1. BaHgSe2 in Pmc2_1, on the r2SCAN+rVV10 structure: r2SCAN+rVV10 with independent particles and HSE06's gap, where absorption reaches 1 per μm (remark: by direct transitions alone, 0.10 eV above the indirect gap) calculated Eg (optical) 1.67 eV [observed: band gap = 1.56 eV (optical diffuse reflectance spectroscopy)]
2. mercury indium selenide in I-4, on the r2SCAN+rVV10 structure: r2SCAN+rVV10 with independent particles and HSE06's gap, where absorption reaches 1 per μm calculated Eg (optical) 1.49 eV [observed: band gap = 1.58 eV (experimental column of Table 2)]